Calculated properties

## KGeI2Cl [P21/m]
r²SCAN+rVV10 results
theoretical minimum direct energy gap: 3.12 eV
theoretical band gap including spin-orbit coupling: 2.92 eV

## monoclinic BiAlS3 [P2_1/c, No. 14]
DFT-HSE06 results
theoretical minimum direct energy gap: 3.05 eV
theoretical band gap including spin-orbit coupling: 2.33 eV
theoretical lowest direct energy gap with spin–orbit effects: 2.46 eV

## rhombohedral Cd3GeBr8 [R-3m, No. 166]
DFT-HSE06 results
theoretical minimum direct energy gap: 4.11 eV
theoretical band gap including spin-orbit coupling: 3.13 eV

## monoclinic In5Al7O18 [Cm, No. 8]
DFT-HSE06 results
theoretical minimum direct energy gap: 4.60 eV
crystallographic density D_x: 5.13 g/cm^3
energy relative to the most stable decomposition products: 48 meV atom⁻¹

## tetragonal barium copper sulfur fluoride (BaCuSF) [P4/nmm, No. 129]
DFT-HSE06 results
theoretical minimum direct energy gap: 2.76 eV
theoretical band gap including spin-orbit coupling: 2.74 eV
measured: band gap 3.2 eV (optical measurement), band gap 3.2 eV (298 K, bulk sample, undoped)

## orthorhombic Tl2MnCrS4 [Fddd, No. 70]
DFT-HSE06 results
theoretical minimum direct energy gap: 1.56 eV

## trigonal Rb3Hg2NiCl9 [P-3m1, No. 164]
r²SCAN+U+rVV10 results
theoretical minimum direct energy gap: 0.88 eV
theoretical band gap including spin-orbit coupling: 0.80 eV

## hexagonal NaNbTe2 [P6_3/mmc, No. 194]
DFT-HSE06 results
theoretical minimum direct energy gap: 1.14 eV